Cl2Hg3O [P-1] by r2SCAN+rVV10 → electron effective mass m_n* (density of states) 3.2 mₑ, effective density of states in the conduction band at 300 K 1.4e+20 cm⁻³, spacing of the two lowest CBs 0.58 eV, effective mass of a hole (m*_h) 2.1 mₑ, valence band DOS mass 3.5 mₑ, valence-band effective DOS at 300 K 1.7e+20 cm⁻³
RbS2Sc [R-3m], valence-band holes by r2SCAN+SOC → Seebeck coefficient at 300 K and a carrier concentration of 1e+18 cm⁻³ 528 uV/K, Seebeck coefficient at 300 K and a carrier concentration of 1e+19 cm⁻³ 335 uV/K, Seebeck coefficient at 300 K and a carrier concentration of 1e+20 cm⁻³ 172 uV/K, Seebeck coefficient at 300 K and a carrier concentration of 1e+21 cm⁻³ 41 uV/K
MnNa2Se2 [Ibam] by r2SCAN+rVV10 → formation energy per atom -1.17 eV per atom
BiNSr4Te [I4mm] by r2SCAN's bands fitted to HSE06's (with spin-orbit coupling) → electronic band gap used (HSE06 hybrid functional, spin-orbit effects included) 0.94 eV
As4Ca2CuPt3 [P-4m2] by GGA-PBEsol → density of states within about 0.4 eV of the Fermi energy 0.343 states/eV per atom
Ho2Pd2In [P4/mbm] by r2SCAN meta-GGA → formation energy per atom -0.96 eV per atom
Au2Ba8RhSb [P2/m] by r2SCAN meta-GGA → closest Ba–Rh contact distance 3.05 angstrom, closest Ba–Au contact distance 3.29 angstrom, closest Ba–Sb contact distance 3.38 angstrom
Ba2BiVO6 [Cmc21] by r2SCAN meta-GGA → energy above hull (E_hull) 44 meV per atom, E_coh 5.45 eV per atom, mass density 5.56 g/cc, SOC-corrected formation energy -2.601 eV per atom
Sr2Ga2O5 [Pbca] by r2SCAN meta-GGA (remark: without LO-TO splitting) → ω_max(Γ) 753 cm^-1
AuSiTe [Pbcn], no spin by r2SCAN+rVV10 → mass density 7.86 g/cc, E_coh 3.83 eV per atom
SrRuIrSn2 [P4/nmm] by r2SCAN meta-GGA → shear modulus μ 28.6 GPa, E-modulus 78.8 GPa, Poisson's ratio ν 0.38, mass density 9.16 g/cc, bulk modulus B 108 GPa, universal anisotropy index A^U 0.17
CGaMoV [P-6m2] by r2SCAN meta-GGA → modulus of the molybdenum nuclear quadrupole coupling e²Qq/h 1.06 MHz, highest zero-field quadrupole resonance frequency of the Mo nuclei 0.317 MHz, EFG tensor eigenvalue V_zz for C -0.01 ×10²¹ V/m²
Co2GaNb2Sb [I-42d], at 300 K by r2SCAN meta-GGA → cubic force at classical thermal amplitudes (% of harmonic) 11, four-phonon scattering as a percentage of all scattering of heat-carrying phonons 3, off-diagonal contribution to lattice thermal conductivity in percent 2
SrGaF6 [Fm-3m] by r2SCAN meta-GGA → unscreened intraband plasma energy 0.89 eV, lowest plasmon energy ħω_pl 1.06 eV, extent of the optically clear region above the plasmon energy 8.75 eV, solar absorptivity of the opaque material 88 %, daylight transmission at 10 nm thickness 98 %, average interband ε₂ between 800 and 2500 nm 1.1
Ag6BrCl5 [P3m1] by r2SCAN+SOC → SOC-induced valence-band spin splitting 0.00 meV, conduction band spin-splitting energy 0.00 meV
Ac2MgNpS6 [P21/c] by r2SCAN+rVV10 → average Mg Bader charge 1.71 e, average Ac Bader charge 2.11 e, average Np Bader charge 2.01 e, average S Bader charge -1.32 e
Ti6Ge5 [Ibam], neutral Ge vacancy, site 4a at 0 0 0.25, Ge-rich by r2SCAN meta-GGA → unrelaxed E_form 2.69 eV, ΔM_tot 0.0 μB
Mg2Cd3SSe4 [Cm] by GW (G₀W₀@r2SCAN) → theoretical largest gap near E_F 2.212 eV, theoretical energy gap between occupied and unoccupied states 2.212 eV
CdCl6IrK [P312] by r2SCAN+rVV10 → ab-plane effective electron mass 5.3 mₑ, electron mass parallel to the c-axis 2.6 mₑ
monoclinic wolframite-type CuO4W by r2SCAN meta-GGA → V/N 10.9 Å³ per atom; vs lab value: CuO4W (P-1): volume 11.02 Å³/atom (diffraction)
Cs2F6InNa [Fm-3m] by HSE06 hybrid DFT → min. optical phonon freq. at Γ (imag. as negative) 70.45 cm^-1
Al2Ba3S6 [C2/c] by r2SCAN+rVV10 → electron effective mass m_n* (density of states) 2.8 mₑ, effective density of states in the conduction band at 300 K 1.2e+20 cm⁻³, spacing of the two lowest CBs 0.08 eV, effective mass of a hole (m*_h) 1.9 mₑ, valence band DOS mass 2.0 mₑ, valence-band effective DOS at 300 K 7.2e+19 cm⁻³
AsBIn4P4 [I-4m2], at 1 GPa by PET-OMAD-S (machine-learned potential) → V/N 22.3 Å³ per atom
Sc2RhIr [Fm-3m] by r2SCAN meta-GGA → small-sphere absorption in water over the 400–700 nm range 24 μm²/μm³, small-sphere absorption in water over the 700–1350 nm range 4.2 μm²/μm³
AgGaSe4Zn2 [Pm] by r2SCAN+SOC (remark: The undoped crystal's own electrons and holes change the coefficient by 10 μV/K or more up to 10¹⁹ per cm³ at 300 K, up to 10²⁰ at 600 K and up to 10²⁰ at 900 K, and the second set's often at heavier doping and lower temperature too. Those values, of which some even have their sign reversed, hang on the gap, and on giving electrons and holes the same relaxation time. r2SCAN usually makes a gap too narrow. HSE06 gives these bands a gap of 0.53 eV) → Seebeck coefficient along the most conductive principal axis at 300 K without doping 2 uV/K, Seebeck coefficient along the most conductive principal axis at 600 K without doping 1 uV/K, Seebeck coefficient along the most conductive principal axis at 900 K without doping -9 uV/K, thermoelectric power of the undoped crystal along its second-best conducting axis at 300 K -130 uV/K, thermoelectric power of the undoped crystal along its second-best conducting axis at 600 K -122 uV/K, thermoelectric power of the undoped crystal along its second-best conducting axis at 900 K -120 uV/K
Al2GaGeLa2 [P-6m2] by r2SCAN meta-GGA → second-order elastic constant C11 162 GPa, second-order elastic constant C12 44.7 GPa, second-order elastic constant C13 38.5 GPa, second-order elastic constant C33 104 GPa, second-order elastic constant C44 60.4 GPa
Re2Ta2V [I4mm], (1 1 0) facet by r2SCAN meta-GGA → E_vac − E_F 4.76 eV
AsTa2 [P-62m] by HSE06 hybrid DFT (remark: without LO-TO splitting) → ω_max(Γ) 312 cm^-1
Cr3Ga2Mo3 [Pmm2] by r2SCAN meta-GGA → magnetization 0.070 T, spin polarization P at the Fermi energy -9 %
Be6Cd27Ga2S35 [P1] by r2SCANh → theoretical band gap including spin-orbit coupling 1.34 eV, mass density 4.53 g/cc, energy relative to competing phases 50 meV per atom
MnSe8Ta3 [Imm2] by r2SCAN+rVV10 → closest Mn–Se contact distance 2.49 angstrom, closest Ta–Se contact distance 2.55 angstrom
Cs2RbGdF6 [P21/c] by r2SCAN meta-GGA → electron effective mass m_n* (density of states) 26 mₑ, effective density of states in the conduction band at 300 K 3.3e+21 cm⁻³, splitting between the lowest CB and the next like-spin CB 0.00 eV, energy separation to the opposite-spin conduction band minimum 0.04 eV, effective mass of a hole (m*_h) 20 mₑ, valence band DOS mass 21 mₑ